Computed values

HSE06 predicts that C₁₀H₈BrS₈ [C2/c] has a computed band gap of 0.0 eV.

AM05 gives the (001) surface of Cs5AuBr4 [I4/mmm] (18.0 Å film) a computed band gap of 2.9 eV.

r²SCAN gives Nb₂Se₃ [P2₁/m] a computed band gap of 0.0 eV. Experiment gives Nb2Se3 (P21/m) a band gap of 0 eV (a metal, no gap).

LDA predicts that Ti₂Ru₃AgAl₂ [P4/mmm] has a computed band gap of 0.0 eV.

HSE06 predicts that TaB [Cmcm] ([001] axis strained uniaxially by -0.75%) has a computed band gap of 0.0 eV. Experimentally, unstrained TaB (Cmcm) has a band gap of 0 eV (a metal, no gap).

r²SCAN predicts that Ba₁₆LaAg₈Sc₇O₃₂ [I4/mmm] has a computed band gap of 2.3 eV.

HSE06 gives Li₂Mn(HPO₄)(PO₄) [P2₁] a computed band gap of 3.4 eV.

HSE06 predicts that Cs2Cu2ZrS4 [C222] has a computed band gap of 3.0 eV.

PBEsol gives a (110) slab of TaNb₂W₈ [C2/m] (9.3 Å thin film) a computed band gap of 0.0 eV.

HSE06 predicts that BaAg₂SiS₂Te₂ [C2] ((001)-plane biaxial strain: +0.8%) has a computed band gap of 1.7 eV.

HSE06 predicts that Rb₂Ag₂SiS₄ [C2/c] has a computed band gap of 3.5 eV.

r2SCAN+U predicts that triclinic KGdMo₂O₈ has a computed band gap of 3.9 eV.